Calculated properties

DFT (r2SCAN) gives YPt7Si2 (space group I4/mmm) a bulk modulus B_0 of 209 GPa. r2SCAN+U+rVV10 predicts that triclinic CuNaRbBr₄ (space group No. 2) has a mean Bader effective charge Q_B of Rb of 0.86 e, a mean Bader effective charge Q_B of Na of 0.87 e, a mean Bader effective charge Q_B of Cu of 0.74 e and a mean Bader effective charge Q_B of Br of -0.62 e. PET-OMat-S (machine-learned potential) gives tetragonal ordered Sc₂Hf₀.₅Ti₀.₅In₃ (space group No. 139) ((001) biaxial strain, ε = +0.75%) a ΔE vs. the undeformed cell of 0.705 meV atom⁻¹ and an average in-plane stress (tensile positive) of 0.571 GPa. r2SCAN+U shifted to the HSE06 gap predicts that trigonal AcGeMoO₆ (space group No. 149) has a calculated onset energy in excess of the band gap E_g of 0.25 eV, a direct absorption onset at α = 10 μm⁻¹ of 3.61 eV, a direct contribution to the absorption coefficient at 589 nm of 0.25 per μm and a theoretical maximum power conversion efficiency of a 0.5 μm thick solar cell from direct absorption of 12.4 %. r2SCAN+rVV10 predicts that SnIrS4 (space group C2/m) has a ΔH_f of -0.4 eV/atom. DFT (r2SCAN) predicts that Ni2Pt6Ge (space group C2/m) has a 3d-projected local density of states at the Fermi level per eV per nickel atom of 1.02, a 5d-projected local density of states at the Fermi level per eV per platinum atom of 0.62, a 4s-projected local density of states at the Fermi level per eV per germanium atom of 0.094 and a 4p-projected local density of states at the Fermi level per eV per germanium atom of 0.17. hybrid DFT (HSE06) gives orthorhombic Pb₃SrSe₄ (space group No. 65) a calculated min. direct gap of 1.156 eV. r2SCAN+rVV10 predicts that tetragonal ordered Mg₀.₂₅Hg₀.₂₅Zn₀.₅Se (space group No. 121) has a largest principal value of the r2SCAN BTE lattice thermal conductivity tensor at 300 K of 2.58 W/(m·K). r2SCAN+rVV10 predicts that Cs3Ag2Br7 (space group I4/mmm) has a hyperbolic bandwidth of 0.36 eV and an average imaginary part of the interband relative permittivity (800–2500 nm) of 5.8. DFT (r2SCAN) gives tetragonal BeHgS₂ (space group No. 122) a high-frequency edge of the phonon DOS of 567 cm⁻¹, a highest zone-center longitudinal optical phonon frequency of 567 cm⁻¹, a ⟨ω_ph⟩ of 265 cm⁻¹, a Debye temp. (from avg. phonon frequency) of 508 K, a max. phononic bandgap width of 132 cm⁻¹ and an energy of zero-point lattice vibrations of 49.2 meV atom⁻¹. When LiNiPO4 (Pnma) is measured, the optical gap is 5.1 eV (powder, main absorption edge in diffuse reflectance). vdW-DF-cx gives olivine-type lithium nickel phosphate a calculated minimum direct band gap of 1.35 eV. In the lab, ZnSiP2 (I-42d) shows a formation enthalpy of -123.9 kJ/mol. rev-vdW-DF2 predicts that chalcopyrite zinc silicon phosphide (space group No. 122) has a ΔH_f of -0.3 eV/atom. r2SCAN+rVV10 predicts that RuPtNi2Al4 (space group P4mm) has a ΔH_f of -0.8 eV/atom. r2SCAN+rVV10 gives tetragonal ordered In₀.₅Al₀.₅Se (space group No. 140) (at a temperature of 300 K) a median mean free path Λ of thermal energy carriers of 9.3 nm, a κ-weighted median phonon speed of 2.3 km s⁻¹ and a median lifetime of heat-carrying phonons of 3.8 ps. LAK gives 1T-platinum diselenide (space group No. 164) a DOS near E_F (about ±0.2 eV) of 0.083 states/eV per atom. HSE06 + SOC predicts that electrons in the conduction band of rhombohedral octalithium plumbate (Li₈PbO₆) (space group No. 148) has a Seebeck coefficient at 900 K and a carrier concentration of 1e+18 cm⁻³ of -596 uV/K, a Seebeck coefficient at 900 K and a carrier concentration of 1e+19 cm⁻³ of -398 uV/K, a Seebeck coefficient at 900 K and a carrier concentration of 1e+20 cm⁻³ of -209 uV/K and a Seebeck coefficient at 900 K and a carrier concentration of 1e+21 cm⁻³ of -67 uV/K.